First-principles data

Crystal; Symmetry; System; Theory; Result; measured
CdS₂O₆; R3̄, #148; -; r²SCANh; V/N 14 Å^3/atom; -
ThCr2Si2-type BaRu2As2; I4/mmm; -; r2SCAN meta-GGA; "volumetric mass density 7.57 g/cm^3; ΔE vs. competing phases -157 meV/atom; cohesive energy 4.89 eV atom⁻¹; density of states at the Fermi level 0.34 per eV per atom"; -
Li2O; Fm-3m; at 10 GPa; PBE0@PBE; theoretical energy band gap 7.6 eV; Li2O (Fm-3m) at ambient pressure: band gap = 8.0 eV
cubic perovskite potassium tantalate; -; at 10 GPa; LAK; V/N 12 Å^3/atom; KTaO3 (Pm-3m) at ambient pressure: volume = 12.69 Å³/atom (298 K, diffraction)
Lu3InN4; Pm-3m; -; r2SCAN meta-GGA; "volumetric mass density 10.86 g/cm^3; ΔE vs. competing phases 69 meV/atom; cohesive energy 5.79 eV atom⁻¹; density of states at the Fermi level 0.00 per eV per atom"; -
Cs₂TlGdO₄; R3̄m, #166; -; r2SCAN meta-GGA; V/N 19 Å^3/atom; -
L12 Pt₃Pb; Pm3̄m, #221; -; DFT-LDA; "elastic constant C44 66.61 GPa; Voigt-Reuss-Hill Poisson ratio ν_VRH 0.387; isotropic aggregate VP 3.852 km/s; speed of sound (shear waves, polycrystal) 1.653 km/s; Debye temperature from elastic constants 218.1 K"; -
Hf₃TaB₈; P6/mmm, #191; -; DFT (PBEsol); K0 279 GPa; -